## Mg2Cd3S4Se in R3m, (10-10) in-plane biaxial strain of +1.5%, no out-of-plane cell relaxation
GGA-PBEsol results
softest optical mode frequency at q = 0 (negative if unstable): 27.94 cm^-1

## strontium copper oxide (SrCu3O4) in Cmmm
r²SCAN results
convex hull distance ΔE_hull: 27 meV atom⁻¹
atomization energy per atom: 4.43 eV atom⁻¹
density: 5.35 g/cm3

## In2MoO4(TeO3)2 in P21/c
r²SCAN+rVV10 results
convex hull distance ΔE_hull: 0.0 meV atom⁻¹
atomization energy per atom: 4.67 eV atom⁻¹
density: 6.12 g/cm3
DFT+SOC formation energy: -1.672 eV atom⁻¹

## intermetallic Mg5Au2In2 in Cmce
r²SCAN results
Fermi-level DOS projected onto Au 5d orbitals (per eV per Au atom): 0.038
Fermi-level DOS projected onto In 5s orbitals (per eV per In atom): 0.092
Fermi-level DOS projected onto In 5p orbitals (per eV per In atom): 0.65

## defect chalcopyrite ZnGa2S4 in I-4
r²SCAN results
average on-site force constant of Zn: 108 N/m
average on-site force constant of Ga: 187 N/m
average on-site force constant of S: 157 N/m

## InAl3P2As2 in Cmm2, lattice fixed to that of InAl3P2Sb2
GW (G₀W₀@HSE06) results
calculated bandgap energy: 1.90 eV

## LiDyO2 in P21/c
r²SCAN results
bulk/shear modulus ratio: 2.29
longitudinal sound velocity: 5.33 km s⁻¹
shear wave velocity: 2.80 km s⁻¹
average acoustic velocity: 3.13 km s⁻¹
Debye characteristic temperature: 397 K
minimum lattice thermal conductivity κ_min: 1.1 W/mK

## Ag5Zn4In in P4/mmm
r²SCAN results
Ag–Zn nearest-neighbor distance: 2.71 Å
Ag–In nearest-neighbor distance: 2.99 Å

## intermetallic NiGa5 in I4/mcm, (Ga_Ni + Ni_Ga) defect complex, charge: 0
r²SCAN results
energy cost of swapping two nearby atoms: 1.42 eV

## monoclinic Ba2BiTaO6
LDA results
calculated min. direct gap: 2.303 eV
experiment: Ba2BiTaO6 (R-3): band gap 3.2 eV (film, 40 nm, optical absorption)

## Li2(OH)I in Pnma
r²SCAN results
principal component of the electric field gradient at the lithium site: 0.21 ×10²¹ V/m²
asymmetry parameter η of the Li EFG tensor: 0.89
Li quadrupolar coupling magnitude: 0.202 MHz
highest ν_NQR(Li): 0.114 MHz
principal component of the electric field gradient at the oxygen site: 12.5 ×10²¹ V/m²
asymmetry parameter η of the O EFG tensor: 0.06

## Mn4AsP3 in Pmm2
r²SCAN results
magnetization M: 0.00 Bohr magnetons per atom

## RbSm3F10 in Fm-3m, at 300 K
r²SCAN results
median phonon mean free path for heat conduction: 47 nm
median v_g of heat-carrying phonons: 2.4 km s⁻¹
τ_median of heat-conducting phonons: 12 ps

## intermetallic Y4IrIn3 in P4/mmm
r²SCAN results
reflectance at 450 nm: 52 %
reflectance at 550 nm: 50 %
reflectance at 633 nm: 49 %
reflectance at 650 nm: 50 %

## lanthanum palladium silicide (La2Pd2Si) in Immm
r²SCAN results
imaginary part of the interband dielectric function at 0.5 eV: 49
imaginary part of the interband dielectric function at 0.75 eV: 31
imaginary part of the interband dielectric function at 1 eV: 25
imaginary part of the interband dielectric function at 1.25 eV: 23
imaginary part of the interband dielectric function at 1.5 eV: 24
imaginary part of the interband dielectric function at 2 eV: 19

## BaBi2O6 in Fddd
r²SCAN with spin–orbit coupling results
intrinsic Seebeck coefficient at 900 K: -835 μV/K

## α-GaN, H at an interstitial site adjacent to H at an interstitial site
HSE results
transition level ε(+2/0) measured from the VBM: 1.81 eV
transition level ε(+2/0) measured down from the CBM: 1.39 eV

## intermetallic Y2RhCuAl4 in Amm2
r²SCAN results
imaginary part of the interband dielectric function at 3 eV: 11
imaginary part of the interband dielectric function at 5 eV: 8.1

## β-Sr2CrO4
r²SCAN+U results
paramagnetic Curie–Weiss temperature: 0.45 K

## CaPt4Zn8 in I4/mmm
r²SCAN results
CIELAB lightness L*: 85
colour parameter a*: 0.00
CIELAB b*: 15
chroma in the CIE L*a*b* colour space: 15

## Sn2GeMo3O12 in Pnma
r²SCAN results
magnetization M: 0.00 Bohr magnetons per atom

## Gd2GeB2O8 in Pbcn
r²SCAN+U, at the ground state's structure results
estimated energy of the trivalent cerium 5d state below the bottom of the conduction band: 0.31 eV

## barium lanthanum yttrium nitride (Ba8LaYN10) in P4
MACE-MPA-0 (machine-learned potential) results
remark: without LO-TO splitting
maximum zone-center phonon frequency (no LO-TO splitting): 322 cm^-1

## palladium ruthenium fluoride (PdRuF6) in R-3
r²SCAN results
dE_g/dP: -10.0 meV/GPa
calculated band gap volume deformation potential: 0.36 eV
calculated direct band gap deformation potential ∂E_g,dir/∂ln V: 0.16 eV
volume scaling exponent of the magnetic moment: 0.13
bulk modulus: 36.0 GPa